Calculated properties

* C10H10Br2Cl4CuN2 (space group P-1): r2SCAN+rVV10 volume per atom 13.5 Å³ per atom
* InAgAu4 (space group C2/m): HSE volume per atom 18.2 Å³ per atom
* Ga4Ni6La (space group P-6m2): r²SCAN volume per atom 14.1 Å³ per atom
* TaYF8 (space group P21): r2SCAN+rVV10 volume per atom 16.5 Å³ per atom
* LaBi (space group Fm-3m): GGA-PBEsol volume per atom 35.2 Å³ per atom
* Sn2MgSe4 (space group C2): r2SCAN+rVV10 volume per atom 29.4 Å³ per atom
* AuCu5 (space group P4/mmm): r²SCAN volume per atom 12.6 Å³ per atom
* Fe2MnP (space group I-4): r²SCAN volume per atom 11.8 Å³ per atom
* AuCu2SiSe4 (space group I-42m): r²SCAN volume per atom 21.7 Å³ per atom
* TaTiTe4 (space group P2/m): r2SCAN+rVV10 volume per atom 27.4 Å³ per atom
* SrCaIr2 (space group Pmc21): r²SCAN volume per atom 26.3 Å³ per atom
* Ir7Gd3B2 (space group R-3m): r²SCAN volume per atom 15.8 Å³ per atom
* Al3B3As4Sb2 (space group P3m1), -1.5% biaxial strain in the (0001) plane: AM05 volume per atom 19.4 Å³ per atom
* NaBaAgHfS4 (space group P-42c): r²SCAN volume per atom 25.8 Å³ per atom
* Sr3CaZn2 (space group P4/mmm): SevenNet-0 (machine-learned potential) volume per atom 36.5 Å³ per atom
* AuRbSeS2 (space group C2/c): r²SCAN volume per atom 29.2 Å³ per atom
* AgAsF4 (space group P4/mmm): DFT-LDA volume per atom 12.4 Å³ per atom
* Nb3TiO6 (space group P6322): r²SCAN volume per atom 11.6 Å³ per atom
* CaMg3Ag2 (space group P6/mmm): r²SCAN volume per atom 22.9 Å³ per atom
* BeTe (space group P-3m1): DFT-LDA volume per atom 22.0 Å³ per atom
* AlGa3N4 (space group P3m1), -2.4% biaxial strain in the (0001) plane: GFN1-xTB (tight binding) volume per atom 12.4 Å³ per atom
* Al2GaN3 (space group Cmc21): r²SCAN volume per atom 10.7 Å³ per atom
* Ba2SiPo2S2 (space group P21/m): r2SCAN+rVV10 volume per atom 32.4 Å³ per atom
* C4H10N2O4 (space group Pccn), -2% biaxial strain in the (010) plane: rVV10 volume per atom 8.3 Å³ per atom; vs expt.: unstrained C4H10N2O4 (Pccn): volume 8.60 Å³/atom (293 K, diffraction)